Values from experiment

- LiH7C4O6 (P21/c, Z = 4, 100 K, diffraction): cell volume (lab-measured) 651.4 Å³, or 9.05 Å³ per atom